Calculated properties

## Al5Pd3La (Cmcm, #63)
r2SCAN results
width of hyperbolic range: 0.00 eV
mean interband ε2 from 800 to 2500 nm: 44

## Bi4O7 (P-1)
HSE06 results
calculated band gap: 2.2 eV
measured: band gap 1.89 eV (optical gap quoted from earlier work)

## VCs3O3Se (P2_1/m, #11)
r2SCAN+rVV10 results
electron density of states mass: 5.7 m_e
effective density of conduction states at 300 K: 3.5e+20 per cm³
distance to the next conduction band: 0.00 eV
hole mass: 8.5 m_e
hole density of states mass: 7.3 m_e
effective density of valence states at 300 K: 4.9e+20 per cm³

## MgSnPAs (I212121)
M06-HF results
calculated smallest direct gap: 5.521 eV

## pyrite-type PbO2, +1% (001) biaxial strain, out-of-plane dimension fixed
PBEsol results
calculated band gap: 0.0 eV
measured: unstrained PbO2 (β, P42/mnm): optical gap 1.7 eV

## TlPd2Se3 (P-3m1)
r2SCAN results
nearest neighbours (Pd–Se): 2.48 Å
nearest neighbours (Tl–Pd): 3.01 Å

## TiSrO3 (R-3, #148)
r2SCAN results
nearest neighbours (Ti–O): 1.89 Å
nearest neighbours (Sr–O): 2.42 Å

## γ-AlTi (P4/mmm, #123)
LDA results
volume: 15 Å³ per atom

## 2H-WSe2, calculated at 300 K
r2SCAN+rVV10 results
median speed (heat carriers along the worst direction): 1.1 km/s
median lifetime (heat carriers along the worst direction): 110 ps

## FeCoSr2O6 (I4/mmm, #139)
r2SCAN+U results
site moments (Co): 2.50 μB
site moments (Fe): 3.28 μB

## Ga12FeTb4 (Im-3m, #229)
r2SCAN results
electrons per atom (filled shells, Ga 4p): 2.0
band centre from the Fermi level (filled shells, Ga 4p): -3.36 eV

## ordered InSe0.5S0.5 (P3m1, #156)
r2SCAN+rVV10 results
hole mass (in the ab plane): 0.76 m_e
hole mass (along c): 0.56 m_e